Q: What does r²SCAN give for rhombohedral Sc2CoZn3 in R-3m?
A: The Drude plasma frequency is 4.37 eV, the rms electron group velocity at E_F is 4.64 ×10⁵ m/s, the figure of merit ρ_0λ is 12.7 ×10⁻¹⁶ Ω m², the lowest Drude plasma frequency is 3.69 eV, the highest plasma frequency ω_p in any direction is 4.67 eV and the electrical resistivity times electron mean free path (ρ·λ) for transport along the best axis is 11.1 ×10⁻¹⁶ Ω m².

Q: What does r²SCAN give for orthorhombic Ca2MnGaS5 in Cmc21?
A: The average phonon frequency is 205 1/cm, the Θ_D from the first moment of the phonon DOS is 393 K, the maximum phonon gap width Δω_max is 9 1/cm, the zero-point energy is 38.1 meV per atom and the specific heat at constant volume at 298 K is 0.560 kJ/(kg K).

Q: What does r²SCAN give for AcRhSi3 in P4/nmm?
A: The volume per atom is 19 Å³/atom.

Task: estimate the HSE result for monoclinic Sr2BN2I(001) in P21/m (top layer N, then B, from the bulk band edges).
Answer: surface EA 1.4 eV

Q: What does AM05 give for Heusler-type Mn3Si (-3.6% uniaxial strain along [001])?
A: The calculated VBM–CBM gap is 0.0 eV.
When unstrained Mn3Si (Fm-3m) is measured, the band gap is 0 eV (a metal, no gap).

Q: What does r²SCAN give for CaLa4Co in P21/m?
A: The volume per atom is 35 Å³/atom.

Task: estimate the GGA-PBEsol result for LaAg2ZnIn in Cmcm.
Answer: volume per atom 22 Å³/atom

Task: estimate the r²SCAN result for Cs2CdP2O7 in Pnma.
Answer: ΔH_f -2.3 eV atom⁻¹

Q: What does r²SCAN give for the amorphous Ga0.6Mg0.4O1.11N0.12/GaN interface (remark: a learned potential made the glass)?
A: The density of the dielectric is 4.339 g/cm³ and the ε_inf (insulator) is 3.409.

Task: estimate the r²SCAN result for HfGeS in P4/nmm.
Answer: resistivity ρ at 300 K 21 μΩ cm

Q: What does r²SCAN+rVV10 with HSE06 band edges give for a vacant Te site (VTe) in tetragonal AgCuZnSiTe4 in I-4 (in the growth that favours it most)?
A: The formation energy ΔE_f with the Fermi level at the center of the bandgap is 2.22 eV.

Task: estimate the r²SCAN+U result for triclinic Ni5(SeO3)4Br2 in P-1.
Answer: rms displacement u_rms of Ni along [100] at T = 298 K 0.076 Å, rms displacement u_rms of Ni along [010] at T = 298 K 0.088 Å, root mean square atomic displacement (Ni, ∥ c, 298 K) 0.098 Å, rms displacement u_rms of Se along [100] at T = 298 K 0.074 Å, rms displacement u_rms of Se along [010] at T = 298 K 0.084 Å and root mean square atomic displacement (Se, ∥ c, 298 K) 0.086 Å

Task: estimate the r²SCAN result for hexagonal ScZr2Al6 in P6/mmm.
Answer: maximum ρλ over the transport axes 38.8 ×10⁻¹⁶ Ω m²

Task: estimate the r²SCAN result for orthorhombic MnCoSi4 in Cmce.
Answer: calculated lowest direct bandgap 0.79 eV

Task: estimate the SCAN+rVV10 result for trigonal HfNbPtS6 in P3m1 (+1% uniaxial strain along [11-20]).
Answer: reflectance R at λ = 589 nm 35.32 %, index of refraction n for 589 nm light 3.696, extinction coefficient at 589 nm 0.897, index of refraction n for 193 nm light 2.301 and extinction coefficient at 193 nm 1.742

Q: What does r²SCAN+rVV10 with HSE06 band edges give for a vacant Cd site (VCd) in triclinic C12H12CdCl2N2O2 in P-1 (remark: further charges may be stable)?
A: The E(2+/1+) - E_VBM is 0.86 eV, the E_CBM - E(2+/1+) is 2.78 eV, the E(1+/0) - E_VBM is 1.06 eV, the E_CBM - E(1+/0) is 2.59 eV, the E(0/2−) - E_VBM is 2.22 eV and the E_CBM - E(0/2−) is 1.42 eV.

Task: estimate the r²SCAN result for Sr2AgGa3Al4 in P-4m2.
Answer: ΔH_f -0.4 eV atom⁻¹

Q: What does r²SCAN+rVV10 give for tetragonal Ba4BiP in P4/mmm?
A: The volume per atom is 42 Å³/atom.

Task: estimate the GGA-PBEsol result for GaBi in P4/nmm.
Answer: ρ 9.022 g/cm³, mean nearest-neighbour distance 2.952 Å, length of lattice vector a 4.669 Å, c-axis lattice parameter 4.705 Å and ⟨d⟩ from the Ga site to its 12 NNs 3.325 Å

Q: What does HSE give for CaSn2Se3 in P-3m1?
A: The calculated VBM–CBM gap is 0.7 eV.

Task: estimate the r²SCAN result for Sc2Mn3Co in Cmcm.
Answer: Sc local moment -0.33 Bohr magnetons and Co local moment 0.85 Bohr magnetons

Task: estimate the r²SCAN result for orthorhombic ZrRh2 in Pnma.
Answer: elastic constant C44 54.9 GPa, elastic constant C55 50.2 GPa and elastic constant C66 58.5 GPa

Q: What does HSE06@PBE give for Ru2GeSi in P21 (+1.2% biaxial strain in the (010) plane) (remark: doubtful)?
A: The calculated smallest direct gap is 0.327 eV.
When unstrained RuSi0.5Ge0.5 (alloy, P213) is measured, the band gap is 0.2 eV (electrical transport).

Task: estimate the r²SCAN result for monoclinic ordered FeSe1.5S0.5 in Pm (at 600 K).
Answer: lattice thermal conductivity κ_L in the a direction 9.6 W/m·K, lattice thermal conductivity along the b axis 14 W/m·K and phonon thermal conductivity parallel to c 9.6 W/m·K